First-principles data

As measured, CoNi (alloy, Fm-3m) has an ordered moment of 1.8 μB (for Co, neutron diffuse scattering). As measured, CoNi (Fm-3m) has a saturation moment per atom of 1.2 μB (extrapolated to 0 K and infinite field, magnetic induction). When CoNi (R-3m) is calculated with DFT-r2SCAN, the largest atomic magnetic moment is 1.96 μ_B, the saturation magnetisation μ_0M_s is 1.39 T, the absolute spin polarisation at the Fermi level is 73 % and the energy of the lowest non-ferromagnetic order relative to the ferromagnetic state is 95 meV per magnetic atom.

When Mg2NiO3 (Immm) is calculated with DFT-HSE06, the largest atomic magnetic moment is 1.69 μ_B, the saturation magnetisation μ_0M_s is 0.00 T and the energy of the lowest non-ferromagnetic order relative to the ferromagnetic state is -46 meV per magnetic atom.

We ran r2SCAN+U on AuCrF3 (P1) (remark: the magnetic order is undecided) and found that its largest atomic magnetic moment is 2.77 μ_B, its saturation magnetisation μ_0M_s is 0.04 T and its absolute spin polarisation at the Fermi level is 14 %.

We ran r2SCAN+rVV10 on Cu2HfRuS5 (Pmn21) (remark: the magnetic order is undecided) and found that its largest atomic magnetic moment is 0.05 μ_B, its saturation magnetisation μ_0M_s is 0.00 T, its absolute spin polarisation at the Fermi level is 12 % and its energy of the lowest non-ferromagnetic order relative to the ferromagnetic state is 1 meV per magnetic atom.

When CoMnO2(BO3) (P-1) is calculated with r2SCAN+U, the largest atomic magnetic moment is 2.58 μ_B, the saturation magnetisation μ_0M_s is 0.00 T and the energy of the lowest non-ferromagnetic order relative to the ferromagnetic state is -5 meV per magnetic atom.

We ran DFT-r2SCAN on W2FeB2 (P4/mbm) and found that its largest atomic magnetic moment is 2.39 μ_B, its saturation magnetisation μ_0M_s is 0.00 T, its absolute spin polarisation at the Fermi level is 0.00 % and its energy of the lowest non-ferromagnetic order relative to the ferromagnetic state is -64 meV per magnetic atom.

We ran DFT-r2SCAN on MnFe2B4 (Immm) and found that its largest atomic magnetic moment is 2.42 μ_B, its saturation magnetisation μ_0M_s is 0.00 T, its absolute spin polarisation at the Fermi level is 0.00 % and its energy of the lowest non-ferromagnetic order relative to the ferromagnetic state is -34 meV per magnetic atom.

We ran r2SCAN+rVV10 on Ni4Pd (Immm) and found that its largest atomic magnetic moment is 0.86 μ_B, its saturation magnetisation μ_0M_s is 0.69 T, its absolute spin polarisation at the Fermi level is 77 % and its energy of the lowest non-ferromagnetic order relative to the ferromagnetic state is 26 meV per magnetic atom.

When Cu2TiO4 (C2/c) is calculated with DFT-r2SCAN, the largest atomic magnetic moment is 0.58 μ_B, the saturation magnetisation μ_0M_s is 0.00 T and the energy of the lowest non-ferromagnetic order relative to the ferromagnetic state is -76 meV per magnetic atom.

We ran DFT-r2SCAN on Fe4Co3Ga (P4/mbm) and found that its largest atomic magnetic moment is 2.96 μ_B, its saturation magnetisation μ_0M_s is 1.96 T, its absolute spin polarisation at the Fermi level is 34 % and its energy of the lowest non-ferromagnetic order relative to the ferromagnetic state is 156 meV per magnetic atom.

Measurements on Fe4CoSiB2 (alloy, tetragonal Cr5B3 type, I4/mcm) find a saturation moment per atom of 0.905 μB (5 K, SQUID magnetometry). When Fe4CoSiB2 (I4/mcm) is calculated with DFT-r2SCAN, the largest atomic magnetic moment is 2.27 μ_B, the saturation magnetisation μ_0M_s is 1.52 T, the absolute spin polarisation at the Fermi level is 54 % and the energy of the lowest non-ferromagnetic order relative to the ferromagnetic state is 24 meV per magnetic atom.

When Sr3Cu2Si3 (Amm2) is calculated with DFT-r2SCAN (remark: the magnetic order is undecided), the largest atomic magnetic moment is 0.02 μ_B, the saturation magnetisation μ_0M_s is 0.03 T and the absolute spin polarisation at the Fermi level is 33 %.

When TaMnSi (Pnma) is calculated with DFT-r2SCAN, the largest atomic magnetic moment is 2.25 μ_B, the saturation magnetisation μ_0M_s is 0.58 T, the absolute spin polarisation at the Fermi level is 31 % and the energy of the lowest non-ferromagnetic order relative to the ferromagnetic state is 41 meV per magnetic atom.

We ran r2SCAN0 on Sr7CrZr8(BO3)16 (P-1) (remark: the magnetic order is undecided) and found that its largest atomic magnetic moment is 3.39 μ_B and its saturation magnetisation μ_0M_s is 0.05 T.

When Y2CoTi2N5 (C2/m) is calculated with DFT-r2SCAN, the largest atomic magnetic moment is 1.81 μ_B, the saturation magnetisation μ_0M_s is 0.01 T, the absolute spin polarisation at the Fermi level is 7 % and the energy of the lowest non-ferromagnetic order relative to the ferromagnetic state is -8 meV per magnetic atom.

We ran DFT-r2SCAN on MnCo5Ga2 (R-3m) and found that its largest atomic magnetic moment is 3.22 μ_B, its saturation magnetisation μ_0M_s is 1.29 T, its absolute spin polarisation at the Fermi level is 22 % and its energy of the lowest non-ferromagnetic order relative to the ferromagnetic state is 95 meV per magnetic atom.

When SrTiO2 (P4/mmm) is calculated with r2SCAN+U (remark: the magnetic order is undecided), the largest atomic magnetic moment is 0.39 μ_B, the saturation magnetisation μ_0M_s is 0.02 T, the absolute spin polarisation at the Fermi level is 79 % and the energy of the lowest non-ferromagnetic order relative to the ferromagnetic state is -2 meV per magnetic atom.

When Ru3S5F2 (P2_1) is calculated with r2SCAN+rVV10, the largest atomic magnetic moment is 1.07 μ_B, the saturation magnetisation μ_0M_s is 0.00 T, the absolute spin polarisation at the Fermi level is 0.00 % and the energy of the lowest non-ferromagnetic order relative to the ferromagnetic state is -13 meV per magnetic atom.

When Ba4Al5 (P6_3/mmc) is calculated with DFT-r2SCAN (remark: the magnetic order is undecided), the largest atomic magnetic moment is 0.06 μ_B, the saturation magnetisation μ_0M_s is 0.03 T and the absolute spin polarisation at the Fermi level is 25 %.

We ran DFT-r2SCAN on EuYSi4N7 (P63mc) (remark: the magnetic order is undecided) and found that its largest atomic magnetic moment is 6.87 μ_B, its saturation magnetisation μ_0M_s is 0.53 T and its energy of the lowest non-ferromagnetic order relative to the ferromagnetic state is 1 meV per magnetic atom.

We ran r2SCAN+rVV10 on ZnMn2SiS5 (Cmm2) and found that its largest atomic magnetic moment is 4.09 μ_B, its saturation magnetisation μ_0M_s is 0.00 T and its energy of the lowest non-ferromagnetic order relative to the ferromagnetic state is -130 meV per magnetic atom.

When CoTiO4 (I4_1md) is calculated with r2SCAN+U, the largest atomic magnetic moment is 0.85 μ_B, the saturation magnetisation μ_0M_s is 0.20 T and the energy of the lowest non-ferromagnetic order relative to the ferromagnetic state is 1 meV per magnetic atom.

Experimentally, MnS (P63mc) has an ordered moment of 5 μB (wurtzite, for Mn). When gamma-MnS (P6_3mc) is calculated with DFT-r2SCAN, the largest atomic magnetic moment is 4.14 μ_B, the saturation magnetisation μ_0M_s is 0.00 T and the energy of the lowest non-ferromagnetic order relative to the ferromagnetic state is -173 meV per magnetic atom.

We ran r2SCAN+rVV10 on La2V5Sb3 (P4mm) (remark: the magnetic order is undecided) and found that its largest atomic magnetic moment is 2.09 μ_B, its saturation magnetisation μ_0M_s is 0.07 T and its absolute spin polarisation at the Fermi level is 31 %.

We ran DFT-r2SCAN on Y2NpS3 (I4/mmm) and found that its largest atomic magnetic moment is 3.59 μ_B, its saturation magnetisation μ_0M_s is 0.00 T, its absolute spin polarisation at the Fermi level is 0.00 % and its energy of the lowest non-ferromagnetic order relative to the ferromagnetic state is -97 meV per magnetic atom.

When Cu15Mg8Ge8TaTe32 (I-4) is calculated with r2SCAN+rVV10 (remark: the magnetic order is undecided), the largest atomic magnetic moment is 0.55 μ_B, the saturation magnetisation μ_0M_s is 0.00 T, the absolute spin polarisation at the Fermi level is 0.00 % and the energy of the lowest non-ferromagnetic order relative to the ferromagnetic state is -1 meV per magnetic atom.

When U4Os7Si6 (I4/mmm) is calculated with DFT-r2SCAN (remark: the magnetic order is undecided), the largest atomic magnetic moment is 2.16 μ_B, the saturation magnetisation μ_0M_s is 0.32 T, the absolute spin polarisation at the Fermi level is 11 % and the energy of the lowest non-ferromagnetic order relative to the ferromagnetic state is 1 meV per magnetic atom.

We ran r2SCAN+rVV10 on Nb3As4 (Pnma) and found that its largest atomic magnetic moment is 0.34 μ_B, its saturation magnetisation μ_0M_s is 0.10 T, its absolute spin polarisation at the Fermi level is 43 % and its energy of the lowest non-ferromagnetic order relative to the ferromagnetic state is 4 meV per magnetic atom.

When MnTaNb2S6 (Cmcm) is calculated with r2SCAN+rVV10, the largest atomic magnetic moment is 4.03 μ_B, the saturation magnetisation μ_0M_s is 0.00 T, the absolute spin polarisation at the Fermi level is 0.00 % and the energy of the lowest non-ferromagnetic order relative to the ferromagnetic state is -30 meV per magnetic atom.

When InVO3 (Pnma) is calculated with r2SCAN+U (remark: the magnetic order is undecided), the largest atomic magnetic moment is 1.53 μ_B, the saturation magnetisation μ_0M_s is 0.00 T and the energy of the lowest non-ferromagnetic order relative to the ferromagnetic state is -1 meV per magnetic atom.

When PtAlO4 (I41md) is calculated with DFT-r2SCAN, the largest atomic magnetic moment is 0.28 μ_B, the saturation magnetisation μ_0M_s is 0.20 T and the energy of the lowest non-ferromagnetic order relative to the ferromagnetic state is 19 meV per magnetic atom.

When Cr2WSe5 (P-3) is calculated with r2SCAN+rVV10 (remark: the magnetic order is undecided), the largest atomic magnetic moment is 3.39 μ_B, the saturation magnetisation μ_0M_s is 0.42 T, the absolute spin polarisation at the Fermi level is 78 % and the energy of the lowest non-ferromagnetic order relative to the ferromagnetic state is 0.0 meV per magnetic atom.